First-principles data

formula & space group & system & experiment & theory & remark & result \\
\hline
copper fluoride (CuF$_2$) & #64 & - & CuF2 (P21/c): ordered moment = 0.75 μB (for Cu, at 1.9 K, by neutron diffraction, on a powder) & r2SCAN+rVV10 & - & maximum spin magnetic moment on a single atom 0.790 μ_B \\
MoRh4 & I4/m & - & - & r2SCAN & - & per-atom electron population of the occupied Mo(4d) states 5.0; occupied Mo 4d band centre relative to E$_F$ -3.11 eV; per-atom electron population of the occupied Rh(4d) states 8.2; occupied Rh 4d band centre relative to E$_F$ -3.14 eV \\
barium palladium germanide (BaPdGe$_2$) & #63 & - & - & r2SCAN & - & bulk modulus B$_0$ 67 GPa \\
Mg(OH)F & #19 & - & - & r2SCAN shifted to the HSE06 gap & - & RI (long-wavelength limit) 1.48; high-frequency dielectric constant 2.19; 589 nm refractive index 1.49; optical birefringence (λ → ∞) 0.020; birefringence at 589 nm 0.020; constringence 99 \\
scandium zirconium selenide (ScZr$_4$Se$_8$) & #166 & - & - & r2SCAN & - & density of electronic states at ε$_F$ 0.38 per eV per atom \\
gold tin selenide (AuSn$_2$Se$_4$) & #9 & - & - & r2SCAN+rVV10 & - & density of electronic states at ε$_F$ 0.24 per eV per atom \\
tetragonal CoPt(001) deposited on cubic Mg$_3$NF$_3$(100) & - & - & - & r2SCAN+rVV10 & this method failed a lab check: work of separation & work of separation 1.37 J/m2 \\
scandium zinc germanide (Sc$_2$Zn$_3$Ge$_3$) & #47 & - & - & r2SCAN & - & imaginary part of the interband dielectric function at 3 eV 13; imaginary part of the interband dielectric function at 5 eV 9.7 \\
BaSi$_2$O$_5$ & #62 & substitutional potassium on the barium site (KBa), under the most favorable growth conditions for the defect & - & r2SCAN with HSE06 band edges & further charges may be stable & ΔH$_f$ (E$_F$ = E$_{VBM}$ + E$_g$/2) 0.10 eV \\
wurtzstannite Cu₂ZnGeS₄ & - & F substituting for S (F_S), Wyck. 2a, frac. coords. 0 0.34 0.87, most defect-favoring growth limit & - & r2SCAN with HSE06 band edges & - & ΔH$_f$ (E$_F$ = E$_{VBM}$ + E$_g$/2) 1.57 eV \\
CsBaFe4As4 & P4/mmm & - & - & r2SCAN & - & E$_f$ -0.52 eV atom⁻¹ \\
lanthanum ruthenium phosphide (LaRu$_4$P$_3$) & #123 & - & - & r2SCAN & - & per-atom electron population of the occupied La(5d) states 2.1; occupied La 5d band centre relative to E$_F$ -2.95 eV; per-atom electron population of the occupied La(4f) states 0.2; occupied La 4f band centre relative to E$_F$ -1.77 eV; per-atom electron population of the occupied Ru(4d) states 7.4; occupied Ru 4d band centre relative to E$_F$ -2.68 eV \\
Y2CuZn3 & Pmm2 & - & - & r2SCAN & - & lightness (L*) 85; CIE a* -4; CIE b* 26; chroma (C*$_{ab}$) 26 \\
rubidium telluride (Rb$_2$Te$_2$) & #189 & - & - & r2SCAN and r2SCAN+rVV10 & signs depend on the cell's orientation & ionic contribution to the clamped EO tensor element r$_{11}$ -0.17 pm/V \\
lithium tantalum fluoride (LiTaF$_6$) & #148 & fluorine vacancy (VF) & - & r2SCAN with HSE06 band edges & - & ε(0/+) − E$_v$ 6.75 eV; E$_c$ − ε(0/+) 1.87 eV \\
rubidium potassium lithium antimonide (RbKLiSb) & #187 & - & - & r2SCAN & - & hole effective mass (harmonic mean over directions) 0.742 m0 \\
AgAsF$_6$ & #148 & - & - & r2SCAN & - & electron Fröhlich coupling constant 4.28; electron polaron stabilization energy 147 meV; electron-polaron mass m$_{pol}$ 1.8 m0; Fröhlich electron-phonon coupling parameter for holes 26.4; mean longitudinal optical phonon energy 32 meV \\
SrTi(BO$_3$)$_2$ & #148 & electrons & - & r2SCAN+SOC & - & Seebeck coefficient S at T = 900 K and doping concentration 1e+18 cm⁻³ -865 μV/K; Seebeck coefficient S at T = 900 K and doping concentration 1e+19 cm⁻³ -666 μV/K; Seebeck coefficient S at T = 900 K and doping concentration 1e+20 cm⁻³ -468 μV/K; Seebeck coefficient S at T = 900 K and doping concentration 1e+21 cm⁻³ -274 μV/K \\
Al$_2$NP & #8 & - & - & SCAN & - & theoretical minimum direct energy gap 1.107 eV \\
ScIBr & #160 & - & - & r2SCAN+rVV10 & - & volume 29.4 Å³ per atom \\
Hf6AuAs2 & P-62m & - & - & r2SCAN & - & Fermi-level DOS including spin-orbit effects 0.49 per eV per atom \\
HfNb$_3$CN$_3$ & #156 & - & - & r2SCAN-L & - & density of states within about 0.2 eV of the Fermi energy 0.415 states/eV per atom \\
Au8In2Al & Immm & - & - & r2SCAN & - & average Au Bader charge -0.49 e; average In Bader charge 0.92 e; average Al Bader charge 2.07 e \\
Sc3Au4Al2 & C2/m & - & - & r2SCAN & - & imaginary part of the interband dielectric function at 3 eV 10; imaginary part of the interband dielectric function at 5 eV 8.9 \\
tetragonal Nb$_3$Si$_2$(100) deposited on tetragonal Si$_3$Ge(110) [diamond structure (100)] & - & - & - & r2SCAN+rVV10 & this method failed a lab check: work of separation & work of separation 3.11 J/m2 \\
cubic GaN(110) deposited on hexagonal BaAgSb(10$\bar{1}$0) & - & - & - & r2SCAN+rVV10 & - & work of separation 0.829 J/m2; minimum atom–atom distance between film and substrate 2.32 Å; interface dipole potential 0.530 eV \\
La3Co2Sn7 & Cmmm & - & - & r2SCAN & - & magnitude of m$_s$(Co) with SOC 0.70 μ_B; net spin moment with SOC 1.38 μB per formula unit \\
barium magnesium oxide (BaMgO$_2$) & #129 & - & - & DD-PBE0 & - & theoretical minimum direct energy gap 5.286 eV \\
strontium zinc germanide (Sr$_2$Zn$_3$Ge) & #25 & - & - & r2SCAN & - & density of electronic states at ε$_F$ 0.48 per eV per atom \\
magnesium mercury zinc selenide (MgHgZn$_2$Se$_4$) & #160 & - & - & PBEsol & - & E$_f$ -0.66 eV atom⁻¹ \\
Bi3CuO6 & P2/m & - & - & r2SCAN & - & net magnetic moment μ 0.00 μB per atom \\
zirconium tantalum selenide (ZrTaSe$_4$) & #10 & - & - & r2SCAN+rVV10 & - & E$_{exf}$ per unit area 21.3 meV Å⁻²; exfoliation energy E$_{exf}$ (dispersion term omitted) 4.96 meV Å⁻² \\